| Compound | Symmetry | Case | Functional | Atomic volume [Å³ per atom] | lab value |
|---|---|---|---|---|---|
| Ti3Al4B4O18 | No. 14 | spin-paired calculation | r2SCAN+U | 9 | - |
| Hf3Nb2Ge3 | P63/mcm | - | r2SCAN | 18 | - |
| AlBN2 | No. 115 | -3% [100] uniaxial strain | PBEsol | 8 | - |
| Rh3Ti | No. 166 | - | MS-PBEl | 14 | Rh3Ti (Pm-3m): volume = 13.96 Å³/atom (diffraction) |
| PaY3Rb4S8 | No. 166 | - | r2SCAN+rVV10 | 27 | - |
| Co7Mo6 μ phase | - | +2.4% [0001] uniaxial strain | SevenNet-0 (machine-learned potential) | 13 | unstrained Co7Mo6 (R-3m): volume = 12.90 Å³/atom (diffraction) |
| Ni2PrGe2 | No. 139 | - | r2SCAN | 17 | volume = 16.77 Å³/atom (diffraction) |
| HfNb3 | Fm-3m | - | r2SCAN | 19 | - |
| Rb3N | No. 221 | - | PBEsol | 49 | - |
| Sc3PTe2 | No. 15 | - | r2SCAN | 23 | - |
| Ir7Cr | No. 225 | - | MS-PBEl | 14 | - |
| GaZrCa | No. 129 | - | HSE12s+SOC | 26 | - |